First-principles data

MnGa4 in Im-3m was studied in HSE06, where its Debye temperature equals 374 K. When it is measured, the Debye temperature is 389 K (cubic PtHg4 type, calorimetric, relaxation calorimetry).

Within r²SCAN, MgZnF4 in Pnc2 (remark: signs depend on the cell's orientation) is found to have an ions' part of the Pockels coefficient (r23) of -0.37 pm/V, an ions' part of the Pockels coefficient (r51) of 0.34 pm/V, an ions' part of the Pockels coefficient (r42) of -0.11 pm/V, an ions' part of the Pockels coefficient (r13) of 0.06 pm/V and an ions' part of the Pockels coefficient (r33) of -0.02 pm/V.

ZnGa2VO6 in C2/c was studied in r2SCAN+U, where its electron mass (at 11° from [101]) equals 3.0 m_e, its electron mass (at 22° from [10−1]) equals 3.3 m_e and its electron mass (along b) equals 33 m_e.

Within r2SCAN+rVV10 shifted to the HSE06 gap, cesium tetrabromogallate in Pnma is found to have a refractive index at 589 nm (along a) of 1.80, a refractive index at 589 nm (along b) of 1.78 and a refractive index at 589 nm (along c) of 1.78.

CsNiCoCl6 in P312 was studied in r2SCAN+U+rVV10, where its magnetisation equals 0.094 T.

K2LiCuCl6 in P21/c was studied in r2SCAN+rVV10, where its nearest neighbours (Cu–Cl) equals 2.20 Å, its nearest neighbours (Li–Cl) equals 2.25 Å and its nearest neighbours (K–Cl) equals 3.13 Å.

Within Meep, on r2SCAN, LiRu2Os3B9 in P-62m is found to have a wire-grid extinction ratio at 248 nm of 33.3 dB and a wire-grid transmittance at 248 nm of 46 %.

The (211) surface plane of Ba2AlGe2 in Immm was studied in r²SCAN, where its work function equals 3.1 eV.

Within r2SCAN+rVV10 shifted to the HSE06 gap, C2H6Zn in P21/c is found to have a refractive index at long wavelengths of 1.70, an electronic permittivity of 2.90, a refractive index at 589 nm of 1.73, a birefringence at long wavelengths of 0.087, a birefringence at 589 nm of 0.098 and a Abbe number of 34.

Y6Zn2S in P21/c was studied in r²SCAN, where its states at the Fermi level per eV per atom of its element (Y 4d) equals 0.62, its states at the Fermi level per eV per atom of its element (Zn 3d) equals 0.008 and its states at the Fermi level per eV per atom of its element (S 3p) equals 0.022.

Within r²SCAN, Cu6Hg3Sb4S12 in R3 is found to have a formation energy of -0.3 eV per atom.

CuCdAlTe3 in C2221 was studied in DD-r2SCANH with spin-orbit coupling, where its excess of the least direct gap over the band gap by DD-r2SCANH equals 0.00 eV.

Within r2SCAN+U, Ti2WO6 in Cmmm is found to have a largest atomic moment of 0.86 μB, a magnetisation of 0.00 T and a lead of parallel spins over the best other order of -127 meV per magnetic atom.

Within r2SCAN+rVV10, Cs2TlBiBr6 in P21/c is found to have a volume of 40 Å³ per atom.

CsRu(CN)3 in P4bm was studied in r2SCAN+rVV10, where its volume equals 17 Å³ per atom.

Within r2SCAN+rVV10 with HSE06 band edges, a S atom occupying a P lattice site in Ba3SnP3 in P21/c (4e position (0.26, 0.7, 0.87), grown under conditions most conducive to this defect) is found to have a formation energy with Fermi level at valence band top (charge +1) of 0.42 eV and a formation energy with Fermi level at valence band top (charge -1) of 2.21 eV.

K2TeO4 in I-42m was studied in LDA (remark: without LO-TO splitting), where its highest zone-center phonon frequency equals 789 cm⁻¹.

Within r2SCAN+rVV10 with HSE06 band edges, tetragonal CuGaSe2 (110) on a cubic GaP (110) substrate is found to have a valence offset (film less substrate) of 0.16 eV.

Within r²SCAN, Ti2TaAuC in P4/mmm is found to have a field gradient Vzz (Ti) of -11.1 ×10²¹ V/m², a field gradient's asymmetry (Ti) of 0.22, a quadrupole coupling size (Ti) of 66.6 MHz, a highest NQR line (Ti) of 14.2 MHz, a field gradient Vzz (Ta) of -53.5 ×10²¹ V/m² and a field gradient's asymmetry (Ta) of 0.00.

Rb2AgCaI5 in Cmc21 was studied in r2SCAN+rVV10, where its electrons per atom (filled shells, Rb 4p) equals 6.0, its band centre from the valence band top (filled shells, Rb 4p) equals -10.26 eV, its electrons per atom (filled shells, Ag 4d) equals 9.9, its band centre from the valence band top (filled shells, Ag 4d) equals -2.73 eV, its electrons per atom (filled shells, I 5p) equals 5.7 and its band centre from the valence band top (filled shells, I 5p) equals -1.75 eV.

Within HSE06+D3, CdI2-type SiS2 in P-3m1 (-1% uniaxial strain along [11-20]) is found to have a lowest optical phonon at the zone centre (negative if imaginary) of 241.4 cm⁻¹.

Within r²SCAN, ordered Ba0.5Sr0.5Ag in Amm2 is found to have a quadrupole coupling size (Sr) of 15.4 MHz and a highest NQR line (Sr) of 2.56 MHz.

Within r2SCAN + spin-orbit coupling, n-type carriers in rubidium cadmium tribromide in Pnma is found to have a Seebeck coefficient at 300 K (doping 1e+18 per cm³) of -361 μV/K, a Seebeck coefficient at 300 K (doping 1e+19 per cm³) of -175 μV/K and a Seebeck coefficient at 300 K (doping 1e+20 per cm³) of -52 μV/K.

Within r2SCAN+rVV10, the 119Sn Mössbauer spectrum of SnTeSe in Pnma is found to have an isomer shift against CaSnO3 or SnO2 (Sn) of 2.77 mm/s, a quadrupole splitting (Sn) of -0.69 mm/s, a field gradient Vzz (Sn) of 7.57 ×10²¹ V/m² and a field gradient's asymmetry (Sn) of 0.79.

Within r2SCAN+rVV10, In2Te2Se in Cc is found to have a mean on site force constant (In) of 122 N/m, a mean on site force constant (Te) of 100 N/m and a mean on site force constant (Se) of 101 N/m.

Within r²SCAN, SmTiGe in I4/mmm is found to have a formation energy of -0.8 eV per atom.

Within r²SCAN, the (11-2) surface plane of silicon(IV) oxide in C2/c (O-terminated, with O beneath, from the bulk band edges) is found to have a surface electron affinity of 2.3 eV. When SiO2 (amorphous) is measured, the surface electron affinity is 0.9 eV (298 K).

Within r²SCAN, Ta8Fe in I4/mmm (remark: metallic, and in good metals electrons carry most of the heat) is found to have a bulk over shear modulus of 3.77, a longitudinal sound speed of 4.04 km/s, a transverse sound speed of 1.79 km/s, a mean sound speed of 2.02 km/s, a Debye temperature of 232 K and a minimum lattice thermal conductivity of 0.63 W/(m K).

Within r2SCAN+DMFT at 600 K, paramagnetic, Sr3Cr4O12 in Im-3m (double counting: following, bands: r2scan, kelvin: 600) is found to have a paramagnet's gap by DMFT of 0.0 eV, a paramagnet's largest lasting local moment along one axis by DMFT of 0.77 μB and a largest instantaneous local moment along one axis by DMFT of 1.92 μB.

Within r²SCAN, BaMgInGe2 in I-4m2 is found to have an interband ε2 (3 eV) of 16 and an interband ε2 (5 eV) of 6.5.

CsNpPo2 in P63/mmc was studied in r2SCAN+rVV10, where its volume equals 44 Å³ per atom.

TaNb14V in P4/mmm was studied in r²SCAN, where its mean Bader basin volume (Ta) equals 19.2 Å³, its mean Bader basin volume (Nb) equals 18.0 Å³ and its mean Bader basin volume (V) equals 14.4 Å³.